At the r²SCAN level, tetragonal C₆Mn₂₀V₃ [I4/mmm] shows a cell volume per atom of 10.6 Å3/atom.
At the HSE06 level, scheelite-type europium(II) molybdate shows a thermal-conductivity-weighted median phonon mean free path at room temperature from HSE06 BTE calculations of 14.1 nm and a proportion of heat-carrying phonon scattering due to 4-phonon interactions at room temperature (Peierls-Boltzmann equation, HSE06 hybrid functional) of 7.8 %.
According to r2SCAN+U, monoclinic O₆TiV₂ [C2/m] has a V NQCC (absolute value) of 7.74 MHz and a max. NQR freq. (V) of 1.66 MHz.
According to PBEsol+DMFT at 600 K, ramsdellite MnO2 [Pnma] has a magnetic-ion character at the poorer band edge in DMFT, set to 0 if gapless or if a wide band determines the gap of 63 % and a site-averaged persistent magnetic moment μ_Mn in DMFT of 2.92 μB.
According to r²SCAN, rhombohedral Al₂CaPt [R3m] has an average Bader volume per Ca atom of 15.2 Å^3, an average Bader volume per Pt atom of 42.1 Å^3 and an average Bader volume per Al atom of 14.2 Å^3.
At the vdW-DF3-opt1 level, triclinic AsCdGe₂MgP₃ [P1] (remark: doubtful: it includes the strain energy of another functional's geometry) shows a ΔEf of -0.20 eV/atom.
According to r²SCAN, Sc5AlSb2 [I4/mcm] has a NN Al–Al separation of 2.84 Å, a NN Sc–Sc separation of 2.84 Å, a minimum scandium–antimony bond distance d_min of 2.92 Å and a minimum scandium–aluminum bond distance d_min of 2.93 Å.
According to r²SCAN, cubic AgAuCaSr [F4̄3m] has a plasma energy of 5.72 eV, a vF,rms of 7.00 ×10⁵ m/s and a bulk resistivity × electron mean free path of 11.2 ×10⁻¹⁶ Ω m².
According to r²SCAN, orthorhombic Ir₂MgPtY₃Zn₂ [Amm2] has a free-carrier plasma energy without interband screening of 3.50 eV, a minimum Drude plasma frequency over polarization directions of 3.04 eV, a lowest volume plasmon energy Ep of 13.24 eV, a negative of the ratio of the real to the imaginary part of the permittivity at 633 nm of 0.33, a solar energy absorption of an opaque layer of 39 % and a daylight transmission at 10 nm thickness of 26 %.
At the r2SCAN with HSE06 band edges level, the Li(Sr) defect in tetragonal CuGaO₃SSr₂ [P4/nmm] (Wyckoff position 2c at (0.25, 0.25, 0.18)) shows an E(-/0) - E_VBM of 0.10 eV and an E_CBM - E(-/0) of 1.96 eV.
At the MACE-MPA-0 (machine-learned potential) level, Ce2O2Te [P-3m1] shows a lowest ω_opt(Γ) (< 0 if imaginary) of 96.91 cm-1.
According to r2SCAN with HSE06 band edges, Hg vacancy in Hg2Ge2AsP3 [C2] (remark: further charges may be stable) has an E(-/0) - E_VBM of 0.01 eV, an E_CBM - E(-/0) of 0.48 eV, an E(2-/-) - E_VBM of 0.03 eV and an E_CBM - E(2-/-) of 0.46 eV.
At the r2SCAN shifted to the HSE06 gap level, monoclinic BCuO₅Pa [C2/c] shows a n(589 nm) at 8° from the a axis of 2.02, a refractive index n for 589 nm light polarised almost normal to the a–b plane of 2.13 and a refractive index along the b axis at 589 nm of 2.16.
At the r²SCAN level, orthorhombic CuRuScZn [Pmmm] shows a width of the hyperbolic region of 0.00 eV and an average imaginary part of the interband relative permittivity (800–2500 nm) of 43.
At the r²SCAN level, orthorhombic Au₂CaSi [Cmcm] shows a minimum gold–silicon bond distance d_min of 2.50 Å and a minimum calcium–silicon bond distance d_min of 2.97 Å.
According to r2SCAN+rVV10, tetragonal BrIO₂Pr₂ [P4mm] has an in-plane electron effective mass m*ab of 1.2 m0 and a conduction-band effective mass along c of 0.87 m0.
According to r²SCAN, monoclinic La₂MnS₆Zr [P2₁/c] has a largest phonon frequency in the Brillouin zone of 356 cm-1, a ⟨ωph⟩ of 182 cm-1, a Debye temperature from the mean phonon frequency of 349 K, a largest gap in the phonon spectrum of 15 cm-1, a ZPE of 33.9 meV atom⁻¹ and a cV(298 K) of 0.375 J/(g K).
At the HSE06 level, monoclinic CsO₈Ru₂Tl [C2/m] shows a maximum absolute site-projected moment within Ru spheres of 0.38 μB and a maximum absolute site-projected moment within O spheres of 0.10 μB.
At the r2SCAN+U level, CaCuPt2O6 [C2/m] shows a ΔEf of -1.32 eV/atom.
According to r²SCAN, tetragonal Al₅Cu₄Pd [P4/mmm] has a C_abs/V of a small sphere in water (400–700 nm) of 11 μm²/μm³ and a C_abs/V of a small sphere in water (700–1350 nm) of 3.3 μm²/μm³.
According to r2SCAN+rVV10, tetragonal Br₃Cl₂Cs₃Li₂ [I4/mmm] has a minimum lithium–bromine bond distance d_min of 2.50 Å, a minimum lithium–chlorine bond distance d_min of 2.59 Å and a minimum cesium–bromine bond distance d_min of 3.51 Å.
At the r2SCAN+rVV10 level, the Vac(Tl)⁰ defect in TlI-type thallium monobromide (24-atom supercell) (remark: doubtful: the result may have an error that comes from the set-up or the analysis) shows an average outward relaxation of the first-neighbor shell around the defect of -0.015 Å.
At the r2SCAN+U level, orthorhombic Cr₂MnO₈Sb [Cmmm] shows a principal component of the electric field gradient at the manganese site of -1.31 ×10²¹ V/m², an EFG asymmetry parameter η at the Mn site of 0.71, a Mn NQCC (absolute value) of 10.4 MHz, a max. NQR freq. (Mn) of 2.90 MHz, a principal component of the electric field gradient at the chromium site of -3.69 ×10²¹ V/m² and an EFG asymmetry parameter η at the Cr site of 0.73.
According to r2SCAN+rVV10, tetragonal Al₂SrTe₄ [I422] (at T = 300 K) has a median vg of heat-carrying phonons along the κ_max direction of 1.5 km s⁻¹ and a median relaxation time of heat-carrying phonons along the highest-κ direction of 7.8 ps.
At the HSE06 level, monoclinic Br₆In₃RbTl₂ [C2/m] shows a calculated minimum direct band gap of 2.54 eV, a calculated SOC-corrected band gap of 2.40 eV and a calculated SOC-corrected minimum direct gap of 2.43 eV.
At the r2SCAN+rVV10 level, orthorhombic cesium monoantimonide (CsSb) [P2₁2₁2₁] shows a cell volume per atom of 46.3 Å3/atom. As measured, it has a volume of 46.16 Å³/atom (diffraction).
According to r2SCAN+rVV10, WMo3Se8 [P-6m2] has a specific heat capacity at room temperature of 0.250 J/(g K).
At the GW (G0W0 from r2SCAN) level, rhombohedral Se₂SmTl [R3̄m] (remark: 4f levels left out) shows a calculated electronic band gap of 2.27 eV.
According to r²SCAN, orthorhombic Ba₂PtSn₃ [Fmmm] has an ε2 at 3 eV excluding the intraband (Drude) term of 12 and an ε2 at 5 eV excluding the intraband (Drude) term of 5.8.
According to r²SCAN, monoclinic CuInMgTe₃ [Cm] has a net magnetization of 0.00 μ_B/atom.
At the r²SCAN level, BiHP4O12 [P-1] shows a number of electrons in occupied 3p states per P atom of 1.1, a P 3p-band center vs. VBM (occupied states) of -5.92 eV, a number of electrons in occupied 2p states per O atom of 5.0 and an O 2p-band center vs. VBM (occupied states) of -3.09 eV.
According to r²SCAN, triclinic Ag₂CuGe₄Li₅Mg₄Te₁₆ [P1] has a cell volume per atom of 31.3 Å3/atom.